Calculations on D022 TaNi₃ with DFT-r2SCAN yield an electronic DOS in a window of about ±0.2 eV centered on the Fermi energy of 0.364 states/eV per atom, a ⟨vF⟩ of 4.502 10⁵ m/s, a VRH shear modulus G of 103.0 GPa, an aggregate Young's modulus Y (VRH) of 270.7 GPa, an elastic modulus C11 of 330.3 GPa and an elastic modulus C12 of 218.0 GPa. Calculations on fcc Ir (ε_biax = +3% in the (001) plane) with DFT-r2SCAN yield an electronic DOS in a window of about ±0.2 eV centered on the Fermi energy of 0.946 states/eV per atom, a ⟨vF⟩ of 7.630 10⁵ m/s, a direction-averaged Drude plasma frequency of 10.42 eV, an intraband plasma frequency ωp (E ∥ ab) of 10.55 eV, a c-axis Drude plasma frequency of 10.17 eV and an orientationally averaged ρλ figure of merit of 3.805 10⁻¹⁶ Ω m². Experimentally, Ir (Fm-3m) has a product of resistivity and mean free path of 3.8 10⁻¹⁶ Ω m² (film, 295 K, by Fuchs' model, Fuchs-Sondheimer fit of resistivity against thickness). With DFT (LDA), we obtain for tetragonal NbAl₂Ir (space group P4/mmm) an electronic DOS in a window of about ±0.2 eV centered on the Fermi energy of 0.550 states/eV per atom and a ⟨vF⟩ of 4.852 10⁵ m/s. Calculations on hcp Ag (space group P63/mmc) (started as hcp) with DFT-r2SCAN yield an electronic DOS in a window of about ±0.2 eV centered on the Fermi energy of 0.268 states/eV per atom, a ⟨vF⟩ of 14.26 10⁵ m/s, a VRH shear modulus G of 31.01 GPa, an aggregate Young's modulus Y (VRH) of 84.82 GPa, a structural energy difference ΔE relative to the fcc phase of 4.69 meV atom⁻¹ and a νH of 0.368. When Ag (Fm-3m) is measured, the shear modulus is 28 GPa (single crystal) and the Young's modulus is 79 GPa (polycrystal, 291 K, worked, static or longitudinal vibrations). When Ag (fcc, Fm-3m) is measured, the Poisson's ratio is 0.37 (annealed). Calculations on beta-CoAl (at a pressure of 5 GPa) with WC yield an electronic DOS in a window of about ±0.2 eV centered on the Fermi energy of 0.398 states/eV per atom, a ⟨vF⟩ of 3.305 10⁵ m/s, a direction-averaged Drude plasma frequency of 4.083 eV and an orientationally averaged ρλ figure of merit of 17.00 10⁻¹⁶ Ω m². With DFT-PBE, we obtain for Ge2SiC (space group P-4m2) (+3% biaxial strain in the (001) plane, other dimensions held) an electronic DOS in a window of about ±0.2 eV centered on the Fermi energy of 0.066 states/eV per atom, a strain energy of 20.56 meV atom⁻¹ and an average in-plane stress (tensile positive) of 6.163 GPa. Calculations on famatinite Cu₃SbS₄ (at a pressure of 12 GPa) with DFT-r2SCAN yield an electronic DOS in a window of about ±0.2 eV centered on the Fermi energy of 0.056 states/eV per atom. With DFT-PBEsol, we obtain for C11b TaNi₂ (uniaxial [110] strain of +2%) an electronic DOS in a window of about ±0.2 eV centered on the Fermi energy of 0.434 states/eV per atom, a ⟨vF⟩ of 4.196 10⁵ m/s, a direction-averaged Drude plasma frequency of 4.233 eV, an orientationally averaged ρλ figure of merit of 13.00 10⁻¹⁶ Ω m², a strain energy of 5.563 meV atom⁻¹ and a σ (uniaxial, tension positive) of 6.841 GPa. Calculations on cubic Pt (space group Fm3̄m) with DFT-PBEsol yield an electronic DOS in a window of about ±0.2 eV centered on the Fermi energy of 1.768 states/eV per atom, a ⟨vF⟩ of 4.333 10⁵ m/s, a VRH shear modulus G of 68.31 GPa, an aggregate Young's modulus Y (VRH) of 190.1 GPa, an elastic modulus C11 of 363.9 GPa and an elastic modulus C12 of 257.2 GPa. When Pt (Fm-3m) is measured, the shear modulus is 61 GPa (polycrystal, 291 K, pure, cast), the Young's modulus is 168 GPa (isotropic), the C11 is 346.7 GPa (cubic, single crystal) and the C12 is 251 GPa (fcc). Calculations on trigonal NbSi₄C₅ (space group P3m1) with DFT-PBE yield an electronic DOS in a window of about ±0.2 eV centered on the Fermi energy of 0.318 states/eV per atom. With DFT-r2SCAN, we obtain for AlB2-type TiB₂ (-4.5% biaxial strain in (0001), no Poisson relaxation) an electronic DOS in a window of about ±0.2 eV centered on the Fermi energy of 0.108 states/eV per atom, a direction-averaged Drude plasma frequency of 4.211 eV, an intraband plasma frequency ωp (E ∥ ab) of 4.243 eV, a c-axis Drude plasma frequency of 4.145 eV, an orientationally averaged ρλ figure of merit of 20.75 10⁻¹⁶ Ω m² and an in-plane ρλ product of 20.04 10⁻¹⁶ Ω m². Calculations on tetragonal HfZrMo₂N₄ (space group P4/mmm) (cell parameters taken from HfZrTi₂N₄) with DFT-PBEsol yield an electronic DOS in a window of about ±0.2 eV centered on the Fermi energy of 0.631 states/eV per atom.